When RuZn5 [Immm] (element: Zn) is calculated with r²SCAN, harmonic, at constant volume, the harmonic heat capacity at 298 K by r2SCAN is 142.2 J/(mol K). When K2PdTe2 [No. 71] is calculated with r²SCAN, harmonic, at constant volume, the harmonic heat capacity at 298 K by r2SCAN is 121.5 J/(mol K). We ran r²SCAN, harmonic, at constant volume on WO2 [No. 4] and found that its harmonic heat capacity at 298 K by r2SCAN is 53.7 J/(mol K). In the lab, WO2 (P21/c) shows a heat capacity of 56.1 J/(mol K) (298.15 K, evaluated compilation). We ran r²SCAN, harmonic, at constant volume on GaAlTe3 [No. 9] and found that its harmonic heat capacity at 298 K by r2SCAN is 118.0 J/(mol K). When Ag2CdSiSe4 [No. 121] is calculated with r²SCAN+rVV10, harmonic, at constant volume, the harmonic heat capacity at 298 K by r2SCAN is 187.2 J/(mol K). We ran r²SCAN, harmonic, at constant volume on MnFeNi2B4 [No. 25] and found that its harmonic heat capacity at 298 K by r2SCAN is 144.8 J/(mol K). When Pb3GeO8 [No. 71] is calculated with r²SCAN, harmonic, at constant volume, the harmonic heat capacity at 298 K by r2SCAN is 236 J/(mol K). When α-AlF3 [No. 167] is calculated with r²SCAN, harmonic, at constant volume, the harmonic heat capacity at 298 K by r2SCAN is 73.6 J/(mol K). Measurements on it find a heat capacity of 75.122 J/(mol K) (298.15 K). When Ta2CoB2 [No. 127] is calculated with r²SCAN, harmonic, at constant volume, the harmonic heat capacity at 298 K by r2SCAN is 97.0 J/(mol K). When BaAgO2 [No. 123] is calculated with r²SCAN, harmonic, at constant volume, the harmonic heat capacity at 298 K by r2SCAN is 90.4 J/(mol K). We ran r²SCAN, harmonic, at constant volume on Mg6Pd3Sn [No. 123] and found that its harmonic heat capacity at 298 K by r2SCAN is 234 J/(mol K). We ran r²SCAN+rVV10, harmonic, at constant volume on stannite-type Cu2CdSiTe4 and found that its harmonic heat capacity at 298 K by r2SCAN is 189.6 J/(mol K). When AuSb3 [No. 166] is calculated with r²SCAN+rVV10, harmonic, at constant volume, the harmonic heat capacity at 298 K by r2SCAN is 98.0 J/(mol K). When cubic Ti2C is calculated with r²SCAN, harmonic, at constant volume, the harmonic heat capacity at 298 K by r2SCAN is 56.1 J/(mol K). When ThPtSn [F-43m] (element: Pt) is calculated with r²SCAN+rVV10, harmonic, at constant volume, the harmonic heat capacity at 298 K by r2SCAN is 72.9 J/(mol K). When TaNiGa [No. 62] is calculated with r²SCAN, harmonic, at constant volume, the harmonic heat capacity at 298 K by r2SCAN is 69.3 J/(mol K).